Formula  Space group  Case  Method  Remark  ω_max(Γ) [cm-1]  experiment
zinc-blende AlSb  -  -  GGA-PBE  without LO-TO splitting  304  highest zone-centre phonon 319 cm⁻¹ (infrared reststrahlen reflectivity)
rock-salt HfB  Fm-3m  -  PET-OMAD-S (machine-learned potential)  without LO-TO splitting  494  -
cubic Li2AgIn  F-43m  -  GGA-PBEsol  without LO-TO splitting  359  -
TiMo3  P4/mmm  -  PET-MAD-S 1.6 (machine-learned potential)  without LO-TO splitting  267  -
TaMoW2  P4/mmm  -  GGA-PBEsol  without LO-TO splitting  235  -
tetragonal LiBF4  I41/amd  -  r²SCAN  without LO-TO splitting  1094  -
hexagonal Nd3CuSnS7  P63  -  r²SCAN  without LO-TO splitting  384  -
trigonal TiNbCN  P3m1  -  PET-OMat-S (machine-learned potential)  without LO-TO splitting  660  -
TiRuAgAl  I-4m2  -  GGA-PBEsol  without LO-TO splitting  323  -
Ca2N  R-3m  +1.5% biaxial strain in the (0001) plane  PET-OMAD-S (machine-learned potential)  without LO-TO splitting  387  -
orthorhombic ordered Mg0.25Zn0.75O  Pmm2  -3% biaxial strain in the (001) plane  BLYP  without LO-TO splitting  543  -
cubic TaC  -  -  r²SCAN  without LO-TO splitting  539  -